Simulation summary

Compound & Space group & Method & Remark & Result & experimental value \\
\hline
monoclinic Ag2CdSiTe3S & Cm, #8 & HSE06 & - & theoretical direct band gap 1.27 eV & - \\
orthorhombic BaMn2O3 & Immm, #71 & HSE06 & - & theoretical direct band gap 3.04 eV & - \\
PbCd6O8 & Fm-3m & HSE06 & - & theoretical direct band gap 1.28 eV; bandgap calculated with spin–orbit coupling (SOC) 1.27 eV; theoretical direct band gap with SOC 1.27 eV & - \\
monoclinic K3VO3 & C2/m, #12 & r²SCAN+U & - & theoretical direct band gap 0.92 eV & - \\
triclinic C12H21N2NaS & P-1, #2 & HSE06 & - & theoretical direct band gap 4.06 eV; bandgap calculated with spin–orbit coupling (SOC) 4.01 eV & - \\
cubic LaY3O6 & Ia-3, #206 & GW (G₀W₀@r²SCAN) & - & theoretical direct band gap 5.97 eV; quasiparticle renormalization factor Z at the VBM 0.77; Z factor at the conduction band edge 0.84; bandgap calculated with spin–orbit coupling (SOC) 5.86 eV; theoretical direct band gap with SOC 5.95 eV & - \\
tetragonal CdBe4Te5 & I-4, #82 & HSE06 & - & theoretical direct band gap 3.30 eV; ρ 5.34 g cm⁻³; formation energy ΔE_cp relative to the most competing phases 31 meV per atom & - \\
monoclinic TlGdP4O12 & C2/c, #15 & r²SCAN & - & theoretical direct band gap 5.03 eV; bandgap calculated with spin–orbit coupling (SOC) 4.79 eV & - \\
scheelite-type YVO4 & I41/a & HSE06 & - & theoretical direct band gap 4.53 eV; ρ 4.80 g cm⁻³; formation energy ΔE_cp relative to the most competing phases 46 meV per atom & YVO4 (I41/amd): density = 4.22 g/cm³ (298 K); YVO4 (zircon, I41/amd): band gap = 3.8 eV (single crystal, optical absorption and reflectance) \\
La4MnSe7 & Cm & HSE06 & - & theoretical direct band gap 1.79 eV & - \\
monoclinic MgGa(BO3)(CO3) & P2/c, #13 & r²SCAN+rVV10 & - & theoretical direct band gap 5.12 eV & - \\
monoclinic BaVO3 & Cm, #8 & r²SCAN+U & - & theoretical direct band gap 0.58 eV & - \\
K2NiBr2Cl4 & I4/mmm & r²SCAN+U+rVV10 & - & theoretical direct band gap 0.27 eV & - \\
orthorhombic perovskite scandium orthoaluminate & - & HSE06 & - & theoretical direct band gap 6.75 eV & - \\
monoclinic Na2BaFeV2O8 & C2/m, #12 & HSE06 & - & theoretical direct band gap 2.31 eV & - \\
rhombohedral BiInSe2 & R3m, #160 & HSE06 & - & theoretical direct band gap 0.61 eV; bandgap calculated with spin–orbit coupling (SOC) 0.20 eV; theoretical direct band gap with SOC 0.20 eV & - \\
monoclinic K2SrPaS4 & P2/m, #10 & HSE06 & - & theoretical direct band gap 2.12 eV & - \\
YOF & P21/c & HSE06 & - & theoretical direct band gap 6.79 eV; bandgap calculated with spin–orbit coupling (SOC) 6.66 eV & YOF (R-3m): band gap = 7.2 eV (powder) \\
monoclinic chromium(III) tantalate (CrTaO4) & C2/m, #12 & HSE06 & - & theoretical direct band gap 4.06 eV; bandgap calculated with spin–orbit coupling (SOC) 4.06 eV & CrTaO4 (alloy, P42/mnm): band gap = 2.82 eV (UV-vis diffuse reflectance) \\
monoclinic Cs2RbK3F6 & C2/m, #12 & r²SCAN & - & theoretical direct band gap 6.53 eV & - \\
beta-gallium sesquioxide & C2/m, #12 & HSE06 & - & theoretical direct band gap 4.20 eV; bandgap calculated with spin–orbit coupling (SOC) 4.18 eV & smallest direct gap = 4.9 eV (β, ARPES), band gap = 4.8 eV (approximate) \\
Ag3Cu2F7 & I4/mmm & r²SCAN+U & - & theoretical direct band gap 1.57 eV & - \\
trigonal ZrTeSe & P3m1, #156 & HSE06 & - & theoretical direct band gap 0.99 eV; bandgap calculated with spin–orbit coupling (SOC) 0.00 eV; ρ 5.38 g cm⁻³; formation energy ΔE_cp relative to the most competing phases 2 meV per atom & - \\
cubic spinel zinc gallium oxide & - & HSE06 & - & theoretical direct band gap 4.61 eV; bandgap calculated with spin–orbit coupling (SOC) 4.40 eV & - \\
trigonal TlPu2I6 & P-31m, #162 & HSE06 & - & theoretical direct band gap 0.53 eV & - \\
rhombohedral MgZnAl4O8 & R-3m, #166 & r²SCAN & - & theoretical direct band gap 5.26 eV & - \\
triclinic C7H14BrNO & P-1, #2 & HSE06 & - & theoretical direct band gap 5.26 eV; bandgap calculated with spin–orbit coupling (SOC) 5.08 eV; theoretical direct band gap with SOC 5.16 eV & - \\
CaFe2O4-type BaHo2O4 & - & HSE06 & 4f levels left out & theoretical direct band gap 4.77 eV; bandgap calculated with spin–orbit coupling (SOC) 4.75 eV & - \\
NaLiGa2Si4O12 & C2 & HSE06 & - & theoretical direct band gap 6.62 eV; bandgap calculated with spin–orbit coupling (SOC) 6.47 eV & - \\
LiFePO4 & Cmcm & HSE06 & - & theoretical direct band gap 4.27 eV & - \\
trigonal KPuVCl6 & P-31c, #163 & HSE06 & - & theoretical direct band gap 2.75 eV & - \\
orthorhombic Na2UO2(P2O7) & Pna2_1, #33 & HSE06 & - & theoretical direct band gap 4.31 eV; bandgap calculated with spin–orbit coupling (SOC) 4.08 eV; theoretical direct band gap with SOC 4.08 eV & - \\